Computed values

SrCaRh4Sn4 (Cmmm); PET-OMAD-S (machine-learned potential); cell volume per atom: 21.6 Å³ per atom
Zr0.625Ti0.375O2 (P21/c), random alloy; r²SCAN; cell volume per atom: 11.1 Å³ per atom
Ag2PoI4 (I4/m, tetragonal); r2SCAN+rVV10; cell volume per atom: 35.6 Å³ per atom
Sn3GeO8 (P-4m2); GGA-PBEsol; cell volume per atom: 13.0 Å³ per atom
cubic perovskite barium titanate; HSE; cell volume per atom: 12.6 Å³ per atom [measured: volume = 13.61 Å³/atom (diffraction)]
CaCoN (P4/mmm); r²SCAN; cell volume per atom: 15.0 Å³ per atom
AlLi5Si2O8 (C2, monoclinic); r²SCAN; cell volume per atom: 10.1 Å³ per atom
Ti2PSe2 (P-3m1); r²SCAN; cell volume per atom: 20.1 Å³ per atom
HfMgN2 (R-3m, rhombohedral); r²SCAN; cell volume per atom: 11.2 Å³ per atom
Hf6VAs2 (P-62m); r²SCAN; cell volume per atom: 19.2 Å³ per atom
D019 trititanium aluminide; PET-OMAD-S (machine-learned potential); cell volume per atom: 16.1 Å³ per atom [measured: volume = 16.72 Å³/atom (300 K, diffraction)]
beryllium telluride (P42/mnm, tetragonal); GGA-PBEsol; cell volume per atom: 23.2 Å³ per atom
wurtzite boron phosphide; SOGGA11; cell volume per atom: 11.5 Å³ per atom [measured: BP (F-43m): volume = 11.68 Å³/atom (diffraction)]
Cd5ZnSSe5 (R3), +1% biaxial strain in the (0001) plane; PET-OMAD-S (machine-learned potential); cell volume per atom: 26.8 Å³ per atom
ferric chloride (P312, trigonal); r2SCAN+U+rVV10; cell volume per atom: 23.1 Å³ per atom [measured: FeCl3 (R-3): volume = 23.12 Å³/atom (diffraction)]
V5Si2N8 (P-6m2); r²SCAN; cell volume per atom: 9.5 Å³ per atom
BiCa4Te2Br (I4/mmm, tetragonal); DFT-LDA; cell volume per atom: 29.8 Å³ per atom
Mo5Nb6Ta (Cmmm, orthorhombic); r²SCAN; cell volume per atom: 16.9 Å³ per atom
Ga7N2P2As3 (R3m, rhombohedral), +0.75% (0001) biaxial strain; r²SCAN; cell volume per atom: 18.9 Å³ per atom
Bi2O2(SO4) (C2/c); r²SCAN; cell volume per atom: 13.1 Å³ per atom
C26H22Cu3N8O10 (P-1, triclinic); r2SCAN+rVV10; cell volume per atom: 9.6 Å³ per atom
KNa2At3 (I4/mmm); r2SCAN+rVV10; cell volume per atom: 39.5 Å³ per atom
TaW4Ge2Si8 (I4/mmm); r²SCAN; cell volume per atom: 13.9 Å³ per atom
Hf5K4O12 (P-3m1, trigonal); r²SCAN; cell volume per atom: 14.3 Å³ per atom